Laboratory data

Experiments find that W2N3 (P63/mmc, Z = 2) has a conventional cell volume of 110.6 Å³.

Experiments find that SmZn12 (I4/mmm, 26 atoms per cell, diffraction) has a conventional cell volume of 415.6 Å³.